With BEEF-vdW, we obtain for KPdAu3C6N6 (#149) (remark: doubtful: a missing or small moment may come from starting with too little spin, or none) a calculated band gap of 0.00 eV.
With r2SCAN meta-GGA, we obtain for TiCuAuIn (#216) a calculated band gap of 0.00 eV.
With evGW@r²SCAN, we obtain for Cs2PtC6N6 (P-31m) a calculated band gap of 10.36 eV.
Calculations on Pt5Pd (#65) with HSE06 hybrid DFT yield a calculated band gap of 0.00 eV.
Calculations on AgIrF7 (Pnma) with r2SCAN meta-GGA yield a calculated band gap of 0.20 eV.
With HSE06 hybrid DFT, we obtain for CrV2O6 (#136) a calculated band gap of 0.39 eV.
Calculations on SrPd2Al2 (#139) with r2SCAN meta-GGA yield a calculated band gap of 0.00 eV.
Calculations on SiAs4Se8 (#81) with r²SCAN+rVV10 yield a calculated band gap of 1.33 eV.
With HSE06 hybrid DFT, we obtain for BaNa2GeSSe3 (#8) (+2% biaxial strain parallel to (001)) a calculated band gap of 2.78 eV.
Calculations on TlLaI (#166) with HSE06 hybrid DFT yield a calculated band gap of 0.53 eV.
With HSE06 hybrid DFT, we obtain for C6H14F2MoN2O4 (#15) a calculated band gap of 4.36 eV.
With HSE06 hybrid DFT, we obtain for CdTh2N2Se2 (#137) a calculated band gap of 2.41 eV.
Calculations on C13H13NO3S (P21) with HSE06 hybrid DFT yield a calculated band gap of 4.60 eV.
With HSE06 hybrid DFT, we obtain for HgCdC4N4S4 (#82) (+3% axial strain in the [100] direction) a calculated band gap of 3.56 eV. In the lab, unstrained HgCdC4N4S4 (I-4) shows a band gap of 3.27 eV.
With HSE06 hybrid DFT, we obtain for Zr2Ta2Cu (#139) a calculated band gap of 0.00 eV.
Calculations on CsRb3Os2O8 (#164) with HSE06 hybrid DFT yield a calculated band gap of 2.52 eV.
Calculations on an ultrathin sheet of HfZrTi2Se8 (uniaxially strained in-plane by +1%, normal to a shortest lattice vector, remaining dimensions unchanged) with HSE06 hybrid DFT yield a calculated band gap of 0.66 eV.
Calculations on Na2YbNb2O7 (#44) with HSE06 hybrid DFT yield a calculated band gap of 0.62 eV.
With AM05, we obtain for K2CdGeS4 (#82) a calculated band gap of 2.27 eV.
Calculations on La6GaAl (#139) with r2SCAN meta-GGA yield a calculated band gap of 0.00 eV.
With r²SCANh, we obtain for gadolinium aluminate (#167) a calculated band gap of 6.30 eV. In experiments on GdAlO3 (Pnma), the optical gap is 7.08 eV (host exciton energy).
Calculations on Na2LiPuCl6 (#146) with r²SCAN+U yield a calculated band gap of 2.05 eV.
Calculations on CaC2-type barium peroxide (-0.75% axial strain in the [110] direction) with SCAN0 yield a calculated band gap of 4.83 eV.
With SCAN, we obtain for Ta2Ru (#164) a calculated band gap of 0.00 eV.